Computed values

At the r2SCAN+rVV10 level, the Re(0001) [P63/mmc]/Bi2Se3(0001) [R-3m] interface (remark: this method failed a lab check: work of separation) shows a work of separation of 1.86 J/m².

According to r2SCAN with HSE06 band edges, ZnO(10-10) contacted by Nb6C5 (remark: this method failed its lab check) has an electron barrier of -0.16 eV and a hole barrier of 2.66 eV.

According to r2SCAN meta-GGA, Nb6Rh5Ir [Immm] has a permittivity at 633 nm (ε1) of 5.6 and a permittivity at 633 nm (ε2) of 34.

At the r2SCAN meta-GGA level, Ba3Ga2Si4 [C2/m] shows a permittivity at 633 nm (ε1) of 5.3 and a permittivity at 633 nm (ε2) of 7.1.

According to r2SCAN+rVV10, RbAgThCl6 [P-31c] has a field gradient Vzz (Th) of -5.22 ×10²¹ V/m², a field gradient's asymmetry (Th) of 0.00, a quadrupole coupling size (Th) of 392 MHz, a highest NQR line (Th) of 118 MHz, a field gradient Vzz (Cl) of -3.42 ×10²¹ V/m² and a field gradient's asymmetry (Cl) of 0.13.

At the r2SCAN with spin–orbit coupling level, lithium orthotantalate (Li3TaO4) [C2/m] shows a valence spin splitting of 0.00 meV, a valence spin splitting coefficient α of 0.00 eV Å, a conduction spin splitting of 0.00 meV and a conduction spin splitting coefficient α of 0.00 eV Å.

At the r2SCAN meta-GGA level, B2 PdAl [Pm-3m] shows a volume of 14.2 Å³ per atom.

According to r2SCAN+U and HSE06, barbosalite (Fe3(PO4)2(OH)2) has a static dielectric constant of 9.8.

At the RPBE level, the (010) surface plane of YGe2 [Cmmm] shows an adsorption energy of N by RPBE of -0.05 eV.

At the r2SCAN with spin–orbit coupling level, ordered Ga0.5Al0.5Te [P-6m2] (remark: The undoped crystal's own electrons and holes change the coefficient by 10 μV/K or more up to 10¹⁸ per cm³ at 900 K, and the second set's often at heavier doping and lower temperature too. Those values hang on the gap, and on giving electrons and holes the same relaxation time. r2SCAN usually makes a gap too narrow. HSE06 gives these bands a gap of 1.10 eV) shows a undoped conductivity over relaxation time (a, 600 K) of 0.0030 ×10¹⁸ per Ω m s, a undoped conductivity over relaxation time (a, 900 K) of 0.065 ×10¹⁸ per Ω m s, a undoped conductivity over relaxation time (c, 600 K) of 0.0047 ×10¹⁸ per Ω m s and a undoped conductivity over relaxation time (c, 900 K) of 0.089 ×10¹⁸ per Ω m s.

According to HSE06 hybrid DFT, BaCuScSe3 [Cmcm] has a calculated band gap of 1.46 eV.

At the HSE06 hybrid DFT level, AlGa2SbO7 [Cm] shows a calculated smallest direct gap of 3.732 eV.

At the r2SCAN+rVV10 level, MoTe3O9 [P21] shows a volume of 14.4 Å³ per atom.

At the r2SCAN meta-GGA level, PrIr4B4 [P42/n] shows a states at the Fermi level per eV per atom of its element (Pr 5d) of 0.30, a states at the Fermi level per eV per atom of its element (Ir 5d) of 0.36 and a states at the Fermi level per eV per atom of its element (B 2p) of 0.096.

At the r2SCAN meta-GGA level, Y2Pt3AgSn4 [P-4m2] shows an interband ε2 (0.5 eV) of 33, an interband ε2 (0.75 eV) of 26, an interband ε2 (1 eV) of 23, an interband ε2 (1.25 eV) of 18, an interband ε2 (1.5 eV) of 14 and an interband ε2 (2 eV) of 16.

According to r2SCAN+rVV10, GeSb2Te4 [R3m] (at 300 K) has a cubic forces at classical thermal displacements percent of harmonic of 21, a four phonon percent of heat carrying phonons scattering of 8 and a tunnelling percent of conductivity of 9.

According to r2SCAN meta-GGA, Li2CePuSe4 [P2/m] has a formation energy of -1.84 eV per atom.

At the r2SCAN meta-GGA level, CeCm4O10 [I4/mmm] shows a plasma frequency of 1.81 eV, a rms Fermi velocity of 1.90 ×10⁵ m/s, a resistivity times mean free path of 32.8 ×10⁻¹⁶ Ω m², a lowest plasma frequency of 1.06 eV, a highest plasma frequency of 2.09 eV and a resistivity times mean free path along best axis of 25.9 ×10⁻¹⁶ Ω m².

According to HSE06 with spin–orbit coupling, conduction electrons in Ba2AgSbO6 [I4/m] has a Seebeck coefficient at 300 K (doping 1e+18 per cm³) of -729 μV/K, a Seebeck coefficient at 300 K (doping 1e+19 per cm³) of -531 μV/K, a Seebeck coefficient at 300 K (doping 1e+20 per cm³) of -333 μV/K and a Seebeck coefficient at 300 K (doping 1e+21 per cm³) of -147 μV/K.

At the r2SCAN+U level, K2U(BO3)2 [R-3m] shows a field gradient Vzz (K) of 1.82 ×10²¹ V/m², a field gradient's asymmetry (K) of 0.01, a quadrupole coupling size (K) of 2.65 MHz, a highest NQR line (K) of 1.33 MHz, a field gradient Vzz (B) of 2.68 ×10²¹ V/m² and a field gradient's asymmetry (B) of 0.02.

According to r2SCAN+rVV10, CaIrBi2 [P4/nmm] has a states at the Fermi level of 0.46 per eV per atom.

At the HISS level, zinc monoarsenide (ZnAs) [Pbca] (at the r²SCAN equilibrium geometry) shows a calculated band gap of 1.17 eV. As measured, it has a band gap of 0.9 eV (diffuse reflectance).

At the r2SCAN+rVV10 level, YAuGeTe3 [Cmcm] shows a formation energy of -0.62 eV per atom.

According to r2SCAN and HSE06, AgMgP2O7 [C2] has an elastic constant (C11) of 180 GPa, an elastic constant (C12) of 54.3 GPa, an elastic constant (C13) of 78.2 GPa, an elastic constant (C22) of 211 GPa, an elastic constant (C23) of 110 GPa and an elastic constant (C33) of 190 GPa.

According to r2SCAN meta-GGA, BaIr2In9 [P6/mmm] has a width of hyperbolic range of 0.00 eV and a mean interband ε2 from 800 to 2500 nm of 28.

According to r2SCAN meta-GGA, TiNi2 [Cmcm] (+1% uniaxial deformation along [010]) has a lowest optical phonon at the zone centre (negative if imaginary) of 121.4 cm⁻¹.

According to r2SCAN+U shifted to the HSE06 gap, Rb3PbMn2F9 [P-3m1] has a refractive index at long wavelengths of 1.56, an electronic permittivity of 2.45, a refractive index at 589 nm of 1.58, a birefringence at long wavelengths of 0.003, a birefringence at 589 nm of 0.002 and a Abbe number of 43.

At the r2SCAN meta-GGA level, Nb3CrMn2 [P4/mmm] shows a nearest neighbours (Nb–Mn) of 2.65 Å and a nearest neighbours (Nb–Cr) of 2.67 Å.

At the r2SCAN meta-GGA level, aluminium selenide (Al2Se3) [Pnma] shows a nearest neighbours (Al–Se) of 2.38 Å.

At the r2SCAN meta-GGA level, LiMgAlF6 [P321] (at 300 K) shows a frequency below which heat is carried (50%) of 80 cm-1 and a frequency below which heat is carried (90%) of 186 cm-1.

According to HSE06 hybrid DFT, Pb3SnO [Pm-3m] has a lowest optical phonon at the zone centre (negative if imaginary) of -73.59 cm⁻¹.

According to r2SCAN meta-GGA, AgCd2GaS4 [I-42m] (at 300 K) has a cubic forces at classical thermal displacements percent of harmonic of 22, a four phonon percent of heat carrying phonons scattering of 31 and a tunnelling percent of conductivity of 4.